BaYIn2 in P4/mmm by r²SCAN => V/N 32.0 Å³/atom
Cu3ZnF7 in R3m by r²SCAN+U => density of states at the Fermi energy 0.34 per eV per atom
Ta5V in Cmmm, +1.5% biaxial strain in the (010) plane by SevenNet-l3i5 (machine-learned potential) => min. optical phonon freq. at Γ (imag. as negative) 70.07 cm⁻¹
BiCd–amorphous alumina interface by r²SCAN with HSE06 band edges (remark: a learned potential made the glass; doubtful) => p-type Schottky barrier height 4.278 eV
VNb in Fd-3m by HSE (remark: doubtful: a missing or small moment may come from starting with too little spin, or none) => formation enthalpy 0.10 eV/atom
TiCoNiZn in I-4m2, (100) slab, 5.8 Å film by r²SCAN => surface formation energy 2.39 J m⁻²
triclinic CaGe2O5, O_i by r²SCAN with HSE06 band edges (remark: further charges may be stable) => unpaired electron number in the q = 0 state 0.00, unpaired electron number in the q = -1 state 1, unpaired electron number in the q = -2 state 0.00
HfTiO4 in P2/c, (010) slab, top layer 2 O, then Hf, from the bulk band edges by r²SCAN => surface electron affinity 4.75 eV
KSbBr2F4 in P4_2/m by r²SCAN => 3p-projected electron count per K site in the occupied bands 6.0, centroid of the occupied K 3p PDOS (E_VBM = 0) -10.91 eV, 5s-projected electron count per Sb site in the occupied bands 0.9, centroid of the occupied Sb 5s PDOS (E_VBM = 0) -8.55 eV, 5p-projected electron count per Sb site in the occupied bands 1.1, centroid of the occupied Sb 5p PDOS (E_VBM = 0) -4.61 eV
silver gallium sulfide (101) covered by rhombohedral copper aluminum oxide (01-12) by r²SCAN+rVV10 with HSE06 band edges => valence band lineup (CuAlO2 measured from AgGaS2) -0.221 eV, conduction band lineup (CuAlO2 measured from AgGaS2) 1.01 eV
Al4As2O9 in Pbam by r²SCAN => rms atomic displacement of aluminum per Cartesian direction at 298 K 0.062 angstrom, rms atomic displacement of arsenic per Cartesian direction at 298 K 0.063 angstrom, rms atomic displacement of oxygen per Cartesian direction at 298 K 0.075 angstrom
SrCaAuAs in F-43m by r²SCAN+rVV10 => average on-site harmonic force constant for strontium 78 N/m, average on-site harmonic force constant for calcium 53 N/m, average on-site harmonic force constant for gold 31 N/m, average on-site harmonic force constant for arsenic 62 N/m
Ca3Ru2Ge4 in C2/m by r²SCAN => C11 96.4 GPa, C12 55.4 GPa, C13 41.0 GPa, C22 131 GPa, C23 46.1 GPa, C33 156 GPa
HfS2 in R-3m by r²SCAN with spin–orbit coupling (remark: The undoped crystal's own electrons and holes change the coefficient by 10 μV/K or more up to 10¹⁸ per cm³ at 900 K, and the second set's often at heavier doping and lower temperature too. Those values hang on the gap, and on giving electrons and holes the same relaxation time. r2SCAN usually makes a gap too narrow. HSE06 gives these bands a gap of 1.80 eV) => intrinsic S at 600 K -227 uV/K, intrinsic S at 900 K -157 uV/K
Sc2ZrAl6 in P6/mmm by SG4 (remark: doubtful: it includes the strain energy of another functional's geometry) => formation enthalpy -0.47 eV/atom
YInS3 in P2_1/m, at 300 K by r²SCAN+rVV10 => κ_L 1.7 W/(m·K), κ_L (isotopically pure) 1.8 W/(m·K), lattice thermal conductivity including grain-boundary scattering (100 nm grains) 1.1 W/(m·K), lattice thermal diffusivity 1.3 mm²/s, isochoric heat capacity per unit volume 1.39 MJ/(m³ K), heat-capacity-weighted anharmonic phonon linewidth as a percentage of frequency 4.8
Sc2GeTe in P6_3/mmc, +3.6% uniaxial strain along [11-20], other dimensions held by MACE-MPA-0 (machine-learned potential) => min. optical phonon freq. at Γ (imag. as negative) 69.55 cm⁻¹
LiInVCl6 in P-31c by r²SCAN+U => electron mass m* in the basal (ab) plane 1.2 m₀, electron effective mass along the c axis 1.4 m₀
TiIrZn in Cmcm by r²SCAN => bulk modulus 186 GPa
C4H12CaO10 in P-1, self-localized electron by r²SCAN+rVV10 => trapping energy 0.97 eV, energy level below the conduction band minimum 2.71 eV, lattice distortion energy 1.74 eV
CoGa2Al6 in P-62m by r²SCAN => V/N 15.6 Å³/atom
BaMgSi in Pnma, (101) slab, top layer Ba, then BaSi, from the bulk band edges by HSE => surface electron affinity 1.88 eV
BaScO6I in P312, on the lattice of BaGdO6I by LC-ωPBE => calculated smallest direct gap 9.156 eV
ZrMo2C2 in Immm by r²SCAN => total EPC strength λ 0.714, electron mean free path at 300 K 3.712 nm
K3TlBr6 in P2_1/c by r²SCAN+rVV10 => principal component of the electric field gradient at the thallium site 4.42 ×10²¹ V/m², EFG asymmetry (Tl) 0.42
NiPd in R-3m by r²SCAN => average Ni Bader charge 0.25 e, average Pd Bader charge -0.25 e
Y2Cu3Si in Pmm2 by r²SCAN => bulk modulus 91 GPa
HfRuCoAl in Imm2 by PET-OMat-S (machine-learned potential) => Hill shear modulus 93.78 GPa, isotropic Young's modulus in the Voigt–Reuss–Hill (VRH) scheme 240.8 GPa, VRH Poisson's ratio 0.284, aggregate compressional wave velocity V_P 5.448 km/s, v_t (polycrystal) 2.994 km/s, Θ_D (elastic) 407.5 K
osmium (10-10) deposited on Na2PtO2 (011) by r²SCAN+rVV10 (remark: this method failed a lab check: work of separation) => work of separation per unit area 0.93 J m⁻²
Bi2Se3 in P31c by GGA-PBEsol => V/N 28.6 Å³/atom; vs experiment: Bi2Se3 (R-3m): volume 28.38 Å³/atom (diffraction)
Sr2Rh4AuSb3 in P-4m2 by r²SCAN => density of states at the Fermi energy 0.66 per eV per atom
Tl4MnSnF12 in R-3m by GGA-PBEsol => net spin moment 0.17 μ_B/atom